Computed values

formula	space group	system	method	result	expt.
In₂SeS	P6₃mc, #186	-	HSE06@PBE	theoretical lowest direct bandgap 1.222 eV	-
NaCl-type GdS	-	-	r2SCAN	volumetric mass density 7.20 g/cc; ΔE vs. competing phases -246 meV/atom; atomisation energy per atom 5.76 eV atom⁻¹; electronic DOS g(EF) 0.45 per eV per atom	density = 7.26 g/cm³ (cubic), cohesive energy = 266 kcal/mol (mass spectrometry)
diamond-cubic Ge	Fd-3m, #227	at 3 GPa	PBE	atomic volume 22.9 Å³ per atom	Ge (Fd-3m) at ambient pressure: volume = 22.63 Å³/atom (diffraction)
Li₃IrAl₂	P4/mmm, #123	-	r2SCAN	E_f -0.39 eV atom⁻¹	-
WICl₂	Cmcm, #63	-	r2SCAN+U+rVV10	net spin moment 0.00 μB per atom	-
In₄Te₃	Pnnm, #58	-	r2SCAN+rVV10 with independent particles and HSE06's gap, where absorption reaches 1 per μm	photon energy at α = 1 × 10⁴ cm⁻¹ 0.51 eV	-
IrICl₂	C2/m, #12	-	r2SCAN+rVV10	volumetric mass density 6.30 g/cc; ΔE vs. competing phases 7 meV/atom; atomisation energy per atom 3.49 eV atom⁻¹	-
NaTl-type LiAl	-	-	r2SCAN	incompressibility 50 GPa	-
ZnBeSe₂	I-42d, #122	-	HSE06	E_f -0.89 eV atom⁻¹	-
MoCoNiCu	I-4m2, #119	-	PET-OMat-S (machine-learned potential)	polycrystalline shear modulus in the Voigt-Reuss-Hill approximation 71.85 GPa; E_Hill 193.8 GPa; stiffness matrix element C11 261.7 GPa; stiffness matrix element C12 201.4 GPa; stiffness matrix element C13 174.6 GPa; stiffness matrix element C33 294.7 GPa	-
orthorhombic ZnGeN₂	-	-	PBE	atomic volume 11.8 Å³ per atom	volume = 11.40 Å³/atom (diffraction)
CsPb₂S₂F	Imm2, #44	-	r2SCAN	E_f -1.35 eV atom⁻¹	-